tetragonal barium titanium copper arsenide (BaTiCuAs2) in I-4m2 by DFT (r2SCAN) -> mean field temperature 334 K, Curie Weiss temperature 334 K, magnon bandwidth 569 meV
monoclinic LuICl2 in C2/m by hybrid DFT (HSE06) -> calculated band gap 4.64 eV
hexagonal scandium gold germanide (ScAuGe) in P63mc, +1% [11-20] uniaxial strain, lateral dimensions fixed by DFT-PBEsol (remark: doubtful) -> electron-phonon coupling constant λ 0.224, electrons' mean free path at 300 K 45.17 nm
triclinic C10H22MnN4O16P4 in P-1, at 2.5 gigapascals by r²SCAN+rVV10+SOC -> net magnetic moment 0.09 μB/atom
tetragonal YbSbO4 in I41/amd by DFT-PBEsol -> volume 14.0 Å³/atom
Ag3P11 in Cm, Se on P's site, site 2a at 0.81 0 0.04 by hybrid DFT (HSE06) -> transition level above valence band (+1/0) 1.03 eV, transition level below conduction band (+1/0) 0.41 eV, transition level above valence band (0/-1) 1.08 eV, transition level below conduction band (0/-1) 0.37 eV
K2Sn(SO4)2 in R-3m by r²SCAN shifted to the HSE06 gap -> refractive index at long wavelengths 1.75, electronic permittivity 3.07, refractive index at 589 nm 1.78, birefringence at long wavelengths 0.016, birefringence at 589 nm 0.023, Abbe number 40
monoclinic NaV3O8 (sodium trivanadate) in P21/m by a fit to the RPA's screening (on r²SCAN's bands) -> inverse range of the screening 1.30 Å⁻¹
trigonal Ti5Cu3Ru2 intermetallic in P3m1, in the unit cell of Ti5Cu3Al2 by DFT (r2SCAN) -> density of states within about 0.2 eV of the Fermi level 1.013 states/eV per atom
monoclinic mercury zinc cadmium sulfide (Hg2ZnCdS4) in Cm, superlattice with 1/1 periodicity by DFT-PBEsol -> volume 23.6 Å³/atom
cubic titanium magnesium carbide (Ti3MgC) in Pm-3m, in the unit cell of Ti3AlC by DFT (r2SCAN) -> lowest optical phonon at the zone centre (negative if imaginary) 228.2 cm⁻¹
orthorhombic cesium cadmium plutonium chloride (CsCdPuCl6) in Imma by r²SCAN+U -> magnetisation 0.17 T
spinel magnesium orthogermanate by HISS (remark: without LO-TO splitting) -> highest zone-center phonon frequency 818 cm-1; vs experiment: highest zone-centre phonon 777 cm⁻¹ (powder, Raman)
tetragonal HfTiIr2Pt4 intermetallic in I4/mmm by DFT-PBEsol -> bulk modulus 282 GPa
Fm-3m Pd(110) on Pm-3m RbGeI3(110) by r²SCAN+rVV10 (remark: this method failed a lab check: work of separation) -> work of separation 1.90 J/m²
triclinic gallium titanium selenide (GaTi5Se8) in P1 by DFT (r2SCAN) -> calculated band gap 0.00 eV
AgCo2Br6 in C2/c by r²SCAN+U+rVV10 -> net magnetic moment 0.00 μB/atom
hexagonal Ni2SbTe in P-6m2 by DFT (r2SCAN) -> bulk modulus 114 GPa
orthorhombic sodium thorium phosphide (NaTh2P3) in Immm by r²SCAN+rVV10 shifted to the HSE06 gap -> calculated onset above band gap 0.39 eV, onset of direct absorption at 10 per μm 1.67 eV, direct absorption at 589 nm 27 per μm, efficiency of an ideal solar cell 0.5 μm thick by direct absorption 18.6 %
ScSi/CdTe(110) metal-semiconductor junction by r²SCAN with HSE06 band edges (remark: this method failed a lab check: a barrier's change between two contacts on one III–V crystal; this method failed a lab check: a barrier's change between two nitrides or other such compounds on Si or Ge) -> electron barrier 0.19 eV, hole barrier 1.05 eV
hexagonal MnSn intermetallic in P6/mmm by DFT (r2SCAN) -> calculated band gap 0.00 eV
rhombohedral ordered SrSe0.75S0.25 in R-3m, 600 K by r²SCAN+rVV10 -> lattice thermal conductivity within one 100 nm grain (a) 3.3 W/(m K), lattice thermal conductivity within one 100 nm grain (b) 3.3 W/(m K), lattice thermal conductivity within one 100 nm grain (c) 2.9 W/(m K)
triclinic C12H13B2N in P-1 by r²SCAN+rVV10 -> energy above hull 246 meV/atom, cohesive energy 5.02 eV/atom, density 1.27 g/cm³
triclinic ZrTe2At2 in P-1 by r²SCAN+rVV10 -> energy above hull 16 meV/atom, density 6.83 g/cm³, formation energy with spin-orbit coupling -0.647 eV/atom